{"formula": "rubidium gadolinium lutetium oxide Rb2GdLuO4", "sg": "P2/m", "xc": "PBEsol ΔSCF, scaled to measurement", "estimated energy of Ce³⁺'s lowest 4f-5d absorption [eV]": 2.30}